Computed values

zinc-blende indium monophosphide in F-43m by GGA-PBE => compressional wave velocity vp 4.70 km/s, transverse sound velocity 2.61 km/s, characteristic Debye temperature Θ 288 K [experiment: longitudinal speed of sound 5.16 km/s, transverse speed of sound 3.1 km/s, Debye temperature 420 K]
copper iron disulfide in I-42d by r2SCAN+D3 (remark: D3 may have made this false) => compressional wave velocity vp 5.32 km/s, transverse sound velocity 2.47 km/s, characteristic Debye temperature Θ 316 K [experiment: longitudinal speed of sound 4.72 km/s (tetragonal chalcopyrite, ceramic, 300 K, ultrasonic 5 MHz transducer), transverse speed of sound 2.536 km/s (tetragonal chalcopyrite, ceramic, 300 K, ultrasonic 5 MHz transducer), Debye temperature 319 K (tetragonal chalcopyrite, ceramic, 300 K, from elastic constants, derived from ultrasonic sound velocities)]
zinc-blende indium monoantimonide in F-43m by optB86b-vdW => compressional wave velocity vp 3.44 km/s, transverse sound velocity 1.87 km/s, characteristic Debye temperature Θ 187 K [experiment: longitudinal speed of sound 3.59 km/s (293 K), transverse speed of sound 1.91 km/s (293 K), Debye temperature 206 K (calorimetric)]
orthorhombic Sb2Se3 in Pnma by rVV10 => compressional wave velocity vp 2.74 km/s, transverse sound velocity 1.38 km/s, characteristic Debye temperature Θ 144 K [experiment: Debye temperature 240 K (80 K)]